Simulation summary

LuPO3 (R-3c)
functional: GGA-PBEsol
cell volume per atom: 13 Å³/atom

cubic perovskite CsCaF3 (Pm-3m), at 2 GPa
functional: GGA-PBEsol
cell volume per atom: 18 Å³/atom

zinc-blende AlAs (F-43m)
functional: GGA-PBEsol
cell volume per atom: 23 Å³/atom
measured: volume 22.67 Å³/atom (diffraction)

VCl2 (Fm-3m, no. 225)
functional: PET-OMat-S (machine-learned potential)
cell volume per atom: 20 Å³/atom

ZrSb (P213, no. 198)
functional: r2SCAN+rVV10
cell volume per atom: 23 Å³/atom

BiMn2O6P (Cmc21, no. 36)
functional: r2SCAN+U
cell volume per atom: 13 Å³/atom

NaIn (Fd-3m)
functional: GGA-PBE
cell volume per atom: 26 Å³/atom
measured: volume 24.63 Å³/atom (diffraction)

PbRb2F6 (P-3m1, no. 164)
functional: r²SCAN
cell volume per atom: 17 Å³/atom

Rb2Te (P4/nmm, no. 129)
functional: GGA-PBE
cell volume per atom: 49 Å³/atom

Al4HoNaC4 (P-3m1, no. 164)
functional: r²SCAN
cell volume per atom: 13 Å³/atom

cubic Laves phase Mo2Zr, -2.4% biaxial strain in the (001) plane
functional: PET-OMat-S (machine-learned potential)
cell volume per atom: 18 Å³/atom
measured: unstrained Mo2Zr (Fd-3m): volume 18.20 Å³/atom (diffraction)

Rh4ThSi6 (P-6m2, no. 187)
functional: r²SCAN
cell volume per atom: 15 Å³/atom

NaLi2Rh3O6 (C2/m)
functional: GGA-PBEsol
cell volume per atom: 10 Å³/atom

Tc2CaSi2 (I4/mmm, no. 139)
functional: GGA-PBEsol
cell volume per atom: 17 Å³/atom

hcp Cd (P63/mmc), at 4 GPa
functional: PET-OMat-S (machine-learned potential)
cell volume per atom: 21 Å³/atom
measured: Cd (P63/mmc) at ambient pressure: volume 21.59 Å³/atom (diffraction)

ZnSrSi (P63/mmc, no. 194)
functional: r²SCAN
cell volume per atom: 24 Å³/atom